First-principles data

LaY3 (P63/mmc) was studied in r2SCAN, where its electrons per atom (filled shells, La 5d) equals 2.5, its band centre from the Fermi level (filled shells, La 5d) equals -1.06 eV, its electrons per atom (filled shells, La 4f) equals 0.1, its band centre from the Fermi level (filled shells, La 4f) equals -0.60 eV, its electrons per atom (filled shells, Y 4d) equals 1.9 and its band centre from the Fermi level (filled shells, Y 4d) equals -0.94 eV.
Within r2SCAN, tetragonal BaNi2As2 (I4/mmm) is found to have a magnetic moment of 0.00 μB/atom.
Within r2SCAN, B2NP (P-4m2) (+3% biaxial strain parallel to (110), zero out-of-plane strain) is found to have a mean distance to the nearest neighbour of 1.787 Å, a shortest distance from B to its first shell of neighbours of 1.710 Å and a longest distance from B to its first shell of neighbours of 1.921 Å.
Within r2SCAN, CuO14S2Te2Tm2 (P-1) is found to have a mean phonon frequency (Tm) of 127 cm-1, a mean phonon frequency (Cu) of 207 cm-1, a mean phonon frequency (Te) of 188 cm-1, a mean phonon frequency (S) of 687 cm-1 and a mean phonon frequency (O) of 482 cm-1.
Within vdW-DF3-opt1, the Hf2In3Mg (110) surface (P4/mmm) (t_film = 6.6 Å) (remark: doubtful: it includes the strain energy of another functional's geometry) is found to have a surface energy of 1.24 J/m2.
Within r2SCAN, the Mg_i defect in AsFeNTh (P4/nmm) (remark: with one Fe atom pushed out of its site, with the framework broken) is found to have a binding energy of one added Mg atom of -2.48 eV.
Within HSE06, the CuScSe2 (11-20) surface (P3m1) (t_film = 3.9 Å) is found to have a surface electron affinity of 3.51 eV.
Within r2SCAN+U, CaMnO6SrTi (Pma2) is found to have a largest spin moment within a sphere of 2.53 μB and a best other order less best altermagnet of -0.2 meV per magnetic atom.
Within r2SCAN, O9Sc4Sr3 (R3) is found to have a volume of 13.7 Å³/atom.
CdGa4Sb4S (R3m) was studied in HSE06 with spin–orbit coupling, where its undoped Seebeck coefficient (300 K) equals -293 μV/K, its undoped Seebeck coefficient (600 K) equals -191 μV/K and its undoped Seebeck coefficient (900 K) equals -160 μV/K.
Within r2SCAN+rVV10, GdPS3Se (P21/m) (remark: Some of its fitted couplings may be false, so none of these values can be relied on) is found to have a Curie Weiss temperature of -1.3 K.
Au2BiCa5 (I4/mcm) was studied in r2SCAN, where its mean Bader charge (Ca) equals 1.30 e, its mean Bader charge (Au) equals -2.08 e and its mean Bader charge (Bi) equals -2.32 e.
Pt4Y2Zn5 (Fmmm) was studied in r2SCAN, where its theoretical band gap equals 0.00 eV.
Within r2SCAN+rVV10, ordered Ti0.8Zr0.2SSe (P3m1) is found to have a volume of 21.4 Å³/atom.
B5Ca2Os3 (C2) was studied in r2SCAN, where its volume equals 14.0 Å³/atom. In experiments on it, the volume is 14.06 Å³/atom (diffraction).
MgCrF5 (P21/c) was studied in r2SCAN+U, where its elastic constant (C11) equals 81.1 GPa, its elastic constant (C12) equals 51.1 GPa, its elastic constant (C13) equals 15.0 GPa, its elastic constant (C22) equals 138 GPa, its elastic constant (C23) equals 25.5 GPa and its elastic constant (C33) equals 119 GPa.
InTe5 (Cm) was studied in r2SCAN+rVV10, where its density equals 6.65 g/cm³, its energy above competing phases equals 97 meV/atom, its cohesive energy equals 2.59 eV/atom and its states at Fermi level equals 0.63 per eV per atom.
Within r2SCAN+rVV10 with HSE06 band edges, a film of Ga (010) on orthorhombic perovskite-structured NaTaO3 (001) is found to have an electron barrier of -0.04 eV.
Within PBEsol+DMFT, Nb2Fe (I4/mcm) is found to have a largest lasting moment of a d shell in the paramagnet of 0.273 μB, a largest instantaneous moment of a d shell of 1.775 μB and a mass enhancement of the quasiparticles of 1.264.
Within r2SCAN, VPd3Pt (Cmcm) is found to have a states at Fermi level with spin-orbit coupling of 0.84 per eV per atom.
InTe8Ti4 (R-3m) was studied in r2SCAN+rVV10, where its states at the Fermi level per eV per atom of its element (In 5s) equals 0.066, its states at the Fermi level per eV per atom of its element (In 5p) equals 0.046, its states at the Fermi level per eV per atom of its element (Ti 3d) equals 1.14, its states at the Fermi level per eV per atom of its element (Te 5s) equals 0.007 and its states at the Fermi level per eV per atom of its element (Te 5p) equals 0.11.
FeMn2Pt9 (P4/mmm) was studied in r2SCAN, where its bulk modulus equals 235 GPa.
CoNi (I41/amd) was studied in r2SCAN, where its electrons per atom (filled shells, Co 3d) equals 7.7, its band centre from the Fermi level (filled shells, Co 3d) equals -2.98 eV, its electrons per atom (filled shells, Ni 3d) equals 8.8 and its band centre from the Fermi level (filled shells, Ni 3d) equals -2.40 eV.
AuMg2Sr2 (C2/c) was studied in r2SCAN, where its interband ε2 (0.5 eV) equals 83, its interband ε2 (0.75 eV) equals 49, its interband ε2 (1 eV) equals 33, its interband ε2 (1.25 eV) equals 24, its interband ε2 (1.5 eV) equals 16 and its interband ε2 (2 eV) equals 10.